Computed values

Crystal	Symmetry	Case	measured	Functional	Volume [Å³ per atom]
monoclinic CdHgZn2Te3Se	Cm	-	-	Stillinger-Weber (force field)	29.6
monoclinic PbCdInBr5	C2/c	-	-	r2SCAN+rVV10	35.8
V2CAs	P63/mmc	-	-	vdW-DF3-opt2	11.7
Sc2Zr4Sn3C3	C2/c	-	-	DFT-r2SCAN	18.1
cubic LiMoOsGa	F-43m	-	-	DFT-HSE06	13.6
Rb3Cs3Cd6AsP5	P31m	-0.75% uniaxial strain along [1-100]	-	DFT-r2SCAN	31.7
orthorhombic Hg2ZnSeTe2	Imm2	pressure: 1.5 GPa	-	DFT-r2SCAN	30.0
M-type LuTaO4	C2/c	-	LuTaO4 (P2/c): volume = 11.92 Å³/atom (diffraction)	DFT-PBEsol	11.8
cubic NiAlGe	F-43m	pressure: 8 GPa	-	DFT (LDA)	13.3
CuIrF6	P-1	-	-	DFT-r2SCAN	12.2
cubic Y2Pd6B	Fm-3m	-	-	DFT-r2SCAN	16.2
MoB3	R-3m	-	-	DFT-HSE06	9.0
cubic TiPtCu4	F-43m	-	-	HSE12	12.8
rhombohedral TlBiTe2	R3m	-	-	DFT (LDA)	33.6
Hf2Ge	I4/mcm	-3% biaxial strain in the (001) plane	-	DFT-HSE06	18.6
AgHg2GaTe4	I-42m	-	-	PBEsol+D3	31.0
monoclinic HfZr2Pt4As4	Pm	-	-	DFT-PBEsol	17.8
monoclinic Rb5KH6	C2/m	-	-	r2SCAN+rVV10	25.6
Lu3B5O12	Pmna	-	-	DFT-r2SCAN	9.0
orthorhombic YZn2Tl	Cmcm	-	-	DFT-PBEsol	20.0
rhombohedral HgNiTi2O6	R-3	-	-	r2SCAN+U	11.2
tetragonal Al2GeS	I-42d	-1% (110) biaxial strain	-	DFT-r2SCAN	21.6
ZrNb2MoB4	R-3m	-	-	PET-OMAD-S (machine-learned potential)	12.2
LaGa2	I41/amd	-	LaGa2 (P6/mmm): volume = 23.79 Å³/atom (diffraction)	DFT-r2SCAN	23.8
hexagonal Ti4AlSiC2	P-6m2	-	-	PET-OMat-S (machine-learned potential)	13.5
triclinic C4Cl4S3	P-1	-	volume = 21.18 Å³/atom (180 K, diffraction)	r2SCAN+D3(BJ)	20.7
monoclinic Mn2FeCo	C2/m	(2,2) superlattice	-	DFT-PBEsol	10.1
MgCdO2	Pmmn	-	-	DFT-PBEsol	11.3
Co2ZnAl3	P4/mmm	-	-	DFT-r2SCAN	12.5
orthorhombic CsRh10Al8Te2	Amm2	-	-	DFT-r2SCAN	17.3
CuTa2HS4	Pmma	-	-	HSE06+D3	14.5
orthorhombic K3NO4	Pnma	-	volume = 15.38 Å³/atom (diffraction)	DFT-HSE06	15.6